formula	volume of the conventional unit cell (lab-measured)
BaSbAu (P63/mmc, Z = 2, diffraction)	181.4 Å³, or 30.23 Å³ per atom